Simulation summary

Task: estimate the DFT-r2SCAN result for B6 C3 Nb7 (space group No. 65).
Answer: average atomic volume at 300 K 10.65 Å³/atom, density at 300 K 7.32 g cm⁻³, static-lattice bulk modulus 293 GPa, volumetric elastic modulus at 0 K 287 GPa, volumetric elastic modulus at 300 K 284 GPa and isobaric heat capacity at 300 K 285 J/(mol K)
In the lab, it shows a volume of 10.53 Å³/atom (diffraction).